With r2SCAN+rVV10, we obtain for LuSCl (Pbcn) a volume of 29.1 Å³ per atom.
With r2SCAN+rVV10, we obtain for Tl₂WO₄ (F4̄3m) a volume of 18.8 Å³ per atom.
Calculations on Ba2PtSi3 (P6/mmm) with DFT (PBE) yield a volume of 25.7 Å³ per atom.
Calculations on Pb₂CdTe₃ (P3̄m1) with r2SCAN meta-GGA yield a volume of 32.5 Å³ per atom.
Calculations on delta′-NbN with DFT (PBEsol) yield a volume of 10.4 Å³ per atom. When it is measured, the volume is 10.55 Å³/atom (diffraction).
Calculations on Li2N3 (C2/m) with PBE+D3(BJ) yield a volume of 8.8 Å³ per atom.
With r2SCAN+rVV10, we obtain for In₂Se₂S (Cm) a volume of 25.3 Å³ per atom.
With r2SCAN meta-GGA, we obtain for Cd₂P₃Cl (C2/c) a volume of 22.6 Å³ per atom. As measured, Cd2P3Cl (Cc) has a volume of 22.13 Å³/atom (diffraction).
With r2SCAN meta-GGA, we obtain for HfFe₄As₂ (P4₂/mnm) a volume of 13.9 Å³ per atom.
Calculations on AuAlGa (F4̄3m) with PET-OMAD-S (machine-learned potential) yield a volume of 18.3 Å³ per atom.
Calculations on BaMn₇O₁₂ (Pm) with r2SCAN meta-GGA yield a volume of 12.7 Å³ per atom.
With DFT (PBEsol), we obtain for Al₂NP (P3m1) a volume of 14.9 Å³ per atom.
With r2SCAN meta-GGA, we obtain for ordered Mg₀.₅Zn₀.₅MoO₄ (C2/m) a volume of 13.4 Å³ per atom.
Calculations on delafossite AgInO2 (R-3m) (+3% biaxial strain in the (0001) plane) with CHGNet 0.3.0 (machine-learned potential) yield a volume of 16.1 Å³ per atom. Measurements on unstrained AgInO2 (R-3m) find a volume of 14.63 Å³/atom (diffraction).
With PET-OMAD-S (machine-learned potential), we obtain for NbV₃ (Fm3̄m) a volume of 14.1 Å³ per atom.
Calculations on ordered Ge₀.₅SiSn₀.₅C (I4̄m2) with MACE-MPA-0 (machine-learned potential) (remark: doubtful: it relaxed to a cell whose proportions differ from the given one's by over 8%) yield a volume of 15.8 Å³ per atom.